Computed values

Fe₃Rh₁₂Ir (P4/mmm, no. 123) by r2SCAN → energy above hull 22 meV/atom, cohesive energy 5.48 eV/atom, states at Fermi level 0.88 per eV per atom, unenhanced Sommerfeld coefficient 33.3 mJ/(mol K²), density 12.19 g/cm³, formation energy with spin-orbit coupling -0.082 eV/atom
Ni9Sn2Sb (P4/mmm) by r2SCAN → energy above hull 7 meV/atom, cohesive energy 4.37 eV/atom, states at Fermi level 0.32 per eV per atom, unenhanced Sommerfeld coefficient 8.9 mJ/(mol K²), density 9.79 g/cm³, formation energy with spin-orbit coupling -0.123 eV/atom
SmNiO3 (Pm-3m), started as P4/mmm by PBEsol+DMFT → electronic heat capacity coefficient γ 6.655 mJ/(mol K²)
Ti₃GeN₂ (P6₃/mmc, no. 194) by PBEsol+DMFT → electronic heat capacity coefficient γ 7.830 mJ/(mol K²)
Ca₃RuN₃ (P6₃/m, no. 176) by r2SCAN → energy above hull 63 meV/atom, cohesive energy 4.66 eV/atom, states at Fermi level 0.20 per eV per atom, unenhanced Sommerfeld coefficient 3.29 mJ/(mol K²), density 3.80 g/cm³
ScMnPt₂ (I4/mmm, no. 139) by r2SCAN → energy above hull 35 meV/atom, cohesive energy 5.67 eV/atom, states at Fermi level 0.32 per eV per atom, unenhanced Sommerfeld coefficient 3.00 mJ/(mol K²), density 12.62 g/cm³, formation energy with spin-orbit coupling -0.989 eV/atom
half-Heusler HfCoBi by r2SCAN → lowest optical phonon at the zone centre (negative if imaginary) 149.9 cm⁻¹, mean linear thermal expansion coefficient at 300 K 8.286 10⁻⁶/K, mean Grüneisen parameter at 300 K 1.673, heat capacity at constant pressure at 300 K 72.06 J/(mol K), entropy at 298.15 K 106.50 J/(mol K)
Ti₂ZrSiGe₅ (C2, no. 5) by PBEsol+DMFT → electronic heat capacity coefficient γ 10.413 mJ/(mol K²)
C₄H₈MnN₂O₆ (C2/c, no. 15) by r2SCAN+U+rVV10 → vibrational entropy (50 K) 34 J/(mol K), vibrational entropy (100 K) 101 J/(mol K), vibrational entropy (200 K) 220 J/(mol K), vibrational entropy (298 K) 309 J/(mol K), vibrational entropy (600 K) 512 J/(mol K), vibrational entropy (1000 K) 710 J/(mol K)
Ca₂RhP (Amm2, no. 38) by r2SCAN → energy above hull 69 meV/atom, cohesive energy 4.18 eV/atom, states at Fermi level 0.29 per eV per atom, unenhanced Sommerfeld coefficient 2.72 mJ/(mol K²), density 3.89 g/cm³
WRh4Zn3 (P4/mmm) by r2SCAN → energy above hull 14 meV/atom, cohesive energy 4.68 eV/atom, states at Fermi level 0.28 per eV per atom, unenhanced Sommerfeld coefficient 5.28 mJ/(mol K²), density 11.98 g/cm³, formation energy with spin-orbit coupling -0.410 eV/atom
UFe2Ge2 (I4/mmm) by r2SCAN → energy above hull 0.0 meV/atom, cohesive energy 4.78 eV/atom, states at Fermi level 0.59 per eV per atom, unenhanced Sommerfeld coefficient 6.95 mJ/(mol K²), density 9.68 g/cm³, formation energy with spin-orbit coupling -0.274 eV/atom [experiment: Sommerfeld coefficient 24.4 mJ/(mol K²) (ThCr2Si2 type)]
Co₂NiRu₅ (I4/mmm, no. 139) by PBEsol+DMFT → electronic heat capacity coefficient γ 40.320 mJ/(mol K²)
ZrNi4B4 (P42/nmc) by r2SCAN → energy above hull 91 meV/atom, cohesive energy 5.91 eV/atom, states at Fermi level 0.47 per eV per atom, unenhanced Sommerfeld coefficient 9.90 mJ/(mol K²), density 7.26 g/cm³
Sr₆BiAl(BO₃)₆ (R-3, no. 148) by harmonic phonons in HSE06 (as a correction to r2SCAN's) → vibrational entropy at 298 K by HSE06 621 J/(mol K), harmonic heat capacity at 298 K by HSE06 541 J/(mol K), ratio of the lowest phonon gap's upper edge to its lower (1 if there is no gap) by HSE06 1.07, highest phonon at Γ without the LO shift by HSE06 1361 cm⁻¹, most imaginary phonon (negative, or 0 if there is none) by HSE06 0 cm⁻¹, lowest optical phonon at Γ (negative if imaginary) by HSE06 72 cm⁻¹
LaAuAl₃ (I4mm, no. 107) by r2SCAN → electron phonon coupling lambda 0.22, three lowest branches share of lambda 31 %, superconducting temperature 0.00 K, superconducting temperature anisotropic 0.00 K, Sommerfeld coefficient with phonon enhancement 3.4 mJ/(K² mol of formula units), states of both spins at Fermi level 0.24 per eV per atom [experiment: Sommerfeld coefficient 3.24 mJ/(mol K²) (from the heat capacity, on a polycrystal)]